First-principles data

| formula | symmetry | case | theory | result | experiment |
|---|---|---|---|---|---|
| tetragonal Ru3TaTi2 | P4/mmm | - | vdW-DF-cx | formation energy -0.61 eV/atom | - |
| trigonal TiLi4B4 | P-3m1 | - | DFT-PBEsol | resistivity at 300 K of a square wire 8 nm wide 20.8 μΩ cm | - |
| tetragonal AcBaTe4 | P4mm | - | r2SCAN+rVV10 | net magnetic moment 0.00 μB/atom | - |
| monoclinic Ni2GeSi | P21 | (100) surface plane, 9.2 Å film | DFT (r2SCAN) | work function 4.70 eV | - |
| Gd2O2(CN2) | P-3m1 | - | r2SCAN+rVV10 | volume 14.4 Å³/atom | - |
| Heusler TiNi2Ga | Fm-3m | - | DFT-PBEsol | lattice constant a 5.809 Å; density 7.963 g/cm³; mean distance to the nearest neighbour 2.515 Å | a = 5.88 Å (diffraction) |
| VMnP8 | C2 | - | r2SCAN+rVV10 | net magnetic moment 0.04 μB/atom | - |
| tetragonal GeSi3 | P-4m2 | +1.2% biaxial strain in the (110) plane | GFN1-xTB (tight binding) | energy relative to the unstrained cell 2.484 meV/atom; mean in-plane stress, positive in tension 1.444 GPa | - |